Computed values

| Formula | Symmetry | System | Functional | Calculated band gap [eV] | measured |
|---|---|---|---|---|---|
| BaCaZr2O6 | Imm2 | - | an optimally tuned hybrid with spin-orbit coupling | 5.9 | - |
| ScNbRuRh(110) surface | F-43m | 13.4 Å film | r2SCAN-L | 0.0 | - |
| α-calcium difluoride | - | -3% biaxial strain in the (110) plane | AM05 | 7.4 | unstrained CaF2 (Fm-3m): band gap 12.0 eV (298 K) |
| Fe5NiRh6 | Cmmm | - | r²SCAN | 0.0 | - |
| Ti3S4Se2 | P3m1 | on the lattice of Hf3S4Se2 | evGW0@r2SCAN | 1.2 | - |
| YPdGeSi | Cmcm | on the lattice of YNiGeSi | GGA-PBEsol | 0.0 | - |
| Ba2CuTeO6 | C2/m | on the r2SCAN structure | r2SCANh | 2.6 | - |
| Zn2MnBr8 | C2/m | - | HSE | 0.5 | - |
| silicon(IV) selenide (SiSe2) | P2_1/c | on the lattice of SiS2 | HSE | 2.5 | unstrained SiSe2 (phase not stated): band gap 2.4 eV |
| LaYGeSe | R3m | (11-20) surface, 4.2 Å film | HSE | 0.9 | - |
| La2AlSn2 | C2/m | - | r²SCAN | 0.0 | - |
| TaWMo2As4 | Pmm2 | - | HSE | 0.0 | - |
| HfNbSi2As2 | P4mm | - | HSE | 0.0 | - |
| wolframite-type scandium orthotantalate(110) surface | - | 11.0 Å film | HSE | 4.9 | - |
| KGdCuS3 | Cmcm | - | r²SCAN | 0.0 | - |
| Ti2W3O12 | Pbcn | on the lattice of In2W3O12 | HSE | 1.9 | - |
| Ir3CuAl4 | P2/m | - | M06-SX | 0.0 | - |
| CaCuPtGe2(100) surface | I-4m2 | 8.4 Å film | HSE | 0.0 | - |
| ordered Sc0.25Ga0.25Al0.5N | P3m1 | -1.5% uniaxial strain along [0001] | HSE | 4.2 | - |
| AgNiAlF6 | P-31c | - | HSE | 4.9 | - |
| rock salt europous oxide | - | on the r2SCAN structure | TASK | 0.0 | band gap 1.1 eV (rocksalt) |
| LiPb2IO6 | C2/m | - | HSE | 4.1 | - |
| 3R-tungsten(IV) sulfide | - | +1.2% uniaxial strain along [11-20] | LDA (VWN) | 0.9 | unstrained WS2 (3R, R3m): optical gap 2.07 eV |
| ZrSnF6 | Fm-3m | - | HSE | 5.6 | - |
| Cs4PbGe3 | P-43n | - | r²SCAN | 1.6 | - |
| Sr2SbSnAs | P2_1/m | - | GW (G0W0 from r2SCAN) | 0.9 | - |
| Rb2AuH3 | C2/c | - | r²SCAN | 1.4 | - |
| Sc3In3HfSe8 | R-3m | - | HSE | 0.4 | - |
| Sr2Ni(SeO3)3 | P-1 | - | HSE | 4.7 | - |
| Sc6SbAs2Se3 | C2/m | - | HSE | 0.0 | - |
| La2AuZnSi2 | P-6m2 | - | HSE | 0.0 | - |
| Tl2CaNb2O7 | C2/m | - | HSE | 2.5 | - |